Simulation summary

Task: estimate the HSE result for ZrIn<sub>3</sub>F<sub>7</sub> in P1, No. 1.
Answer: computed least direct gap 3.26 eV and computed band gap with spin-orbit coupling 2.72 eV

Task: estimate the r²SCAN+rVV10 result for TiCuKBr<sub>6</sub> in C2, No. 5.
Answer: computed least direct gap 0.89 eV

Q: What does HSE give for Sr2YSbO6 in P21/c?
A: The computed least direct gap is 5.85 eV and the computed band gap with spin-orbit coupling is 5.78 eV.

Task: estimate the r²SCAN result for BiEr<sub>2</sub>Li<sub>3</sub>S<sub>6</sub> in C2/m, No. 12 (remark: 4f levels left out).
Answer: computed least direct gap 3.25 eV

Task: estimate the r²SCAN result for YSiF<sub>7</sub> in P2<sub>1</sub>, No. 4.
Answer: computed least direct gap 8.59 eV

Q: What does HSE give for NiTlKF<sub>6</sub> in P-31c, No. 163?
A: The computed least direct gap is 4.05 eV and the computed band gap with spin-orbit coupling is 3.96 eV.

Task: estimate the r²SCAN+rVV10 result for Tb₇RhI₁₂ in R3̄ (remark: 4f levels left out).
Answer: computed least direct gap 0.18 eV, computed band gap with spin-orbit coupling 0.13 eV and computed least direct gap with spin-orbit coupling 0.18 eV

Task: estimate the HSE result for SrP in P-62m, No. 189.
Answer: computed least direct gap 1.86 eV and computed band gap with spin-orbit coupling 1.12 eV

Task: estimate the HSE result for Rb<sub>3</sub>AcAs<sub>2</sub>O<sub>8</sub> in P-3m1, No. 164.
Answer: computed least direct gap 5.48 eV, computed band gap with spin-orbit coupling 5.43 eV and computed least direct gap with spin-orbit coupling 5.43 eV

Task: estimate the HSE result for SnCoO<sub>3</sub> in R3c, No. 161.
Answer: computed least direct gap 2.40 eV and computed band gap with spin-orbit coupling 2.28 eV

Task: estimate the HSE result for PaIBr<sub>3</sub> in C2/m, No. 12.
Answer: computed least direct gap 2.72 eV

Q: What does HSE give for PbAs<sub>2</sub>F<sub>12</sub> in P-4m2, No. 115?
A: The computed least direct gap is 7.84 eV, the computed band gap with spin-orbit coupling is 6.74 eV and the computed least direct gap with spin-orbit coupling is 6.76 eV.

Q: What does HSE give for FeCsI<sub>4</sub> in P2<sub>1</sub>/c, No. 14?
A: The computed least direct gap is 2.22 eV and the computed band gap with spin-orbit coupling is 2.08 eV.

Q: What does HSE give for VPt<sub>2</sub>S<sub>6</sub> in P-1, No. 2?
A: The computed least direct gap is 0.98 eV and the computed band gap with spin-orbit coupling is 0.92 eV.

Task: estimate the HSE result for SnPa<sub>2</sub>S<sub>6</sub> in C2/c, No. 15.
Answer: computed least direct gap 2.23 eV, computed band gap with spin-orbit coupling 2.05 eV and computed least direct gap with spin-orbit coupling 2.13 eV

Q: What does GW (G₀W₀@r²SCAN) give for SrCrSeO6 in C2?
A: The computed least direct gap is 2.36 eV, the computed band gap with spin-orbit coupling is 2.35 eV, the quasiparticle weight at valence top is 0.70 and the quasiparticle weight at conduction bottom is 0.69.

Q: What does r²SCAN+U+rVV10 give for MnLi<sub>2</sub>I<sub>4</sub> in I-42m, No. 121?
A: The computed least direct gap is 3.83 eV and the computed band gap with spin-orbit coupling is 3.61 eV.

Q: What does HSE give for CaTa4O11 in P6322?
A: The computed least direct gap is 5.22 eV and the computed band gap with spin-orbit coupling is 4.93 eV.
In the lab, it shows a band gap of 4.5 eV (optical transmission) and a band gap of 4.4 eV (powder).

Q: What does r²SCAN give for TcAcO<sub>4</sub>Br in C2/m, No. 12?
A: The computed least direct gap is 0.57 eV and the computed band gap with spin-orbit coupling is 0.53 eV.

Q: What does r²SCAN+rVV10 give for tachyhydrite (CaMg<sub>2</sub>Cl<sub>6</sub>·12H<sub>2</sub>O)?
A: The computed least direct gap is 5.88 eV.

Task: estimate the HSE result for Sc<sub>2</sub>PbTe<sub>4</sub> in C2/m, No. 12.
Answer: computed least direct gap 1.31 eV

Q: What does HSE give for FeNa<sub>4</sub>Cl<sub>6</sub>F in F-43m, No. 216?
A: The computed least direct gap is 3.22 eV.

Task: estimate the HSE result for AlAgTe<sub>2</sub> in I-42d, No. 122.
Answer: computed least direct gap 2.12 eV
Experimentally, AlAgTe2 (I-42d) has a band gap of 2.27 eV (chalcopyrite, 300 K).

Q: What does HSE give for CsZnUSe₃ in Cmcm?
A: The computed least direct gap is 1.34 eV.